formula & space group & system & theory & remark & result & measured \\
\hline
antiperovskite Co3InN & - & same cell size and shape as Co3PdN & PBEsol & - & net magnetization 0.48 μ_B/atom & - \\
Ti5Si3 (pentatitanium trisilicide) & P63/mcm & single bismuth impurity atom & r²SCAN & it replaces Si; with a chemical potential of -2.13 eV for the replaced atom & solution energy relative to the elemental solute 0.13 eV & - \\
YMg5Pd2 & Immm & - & r²SCAN & - & perceptual lightness L* 88; CIE a* 1; CIELAB b* 5; C*_ab 5 & - \\
ErAuCu4 & F-43m & - & PET-OMat-S (machine-learned potential) & - & E_form -0.34 eV/atom & - \\
C2H3CuClN & P21/m & - & r2SCAN+D3(BJ) & - & mean first-shell distance ⟨R⟩ for the Cu site 1.805 angstrom & - \\
CsNbS4 & C2/c & - & r2SCAN+rVV10 & - & E_hull 71 meV per atom; E_coh 4.37 eV/atom; ρ 3.03 g/cm3 & - \\
Ca4Al6O12S & I-43m & electrons & HSE06+SOC & - & S at carrier concentration 1e+18 cm⁻³ and T = 600 K -478 μV/K; S at carrier concentration 1e+19 cm⁻³ and T = 600 K -283 μV/K; S at carrier concentration 1e+20 cm⁻³ and T = 600 K -113 μV/K & - \\
CdI2-type zirconium(IV) selenide & - & - & GW (G₀W₀@r2SCAN) & - & computed E_g 1.21 eV & band gap = 1.18 eV \\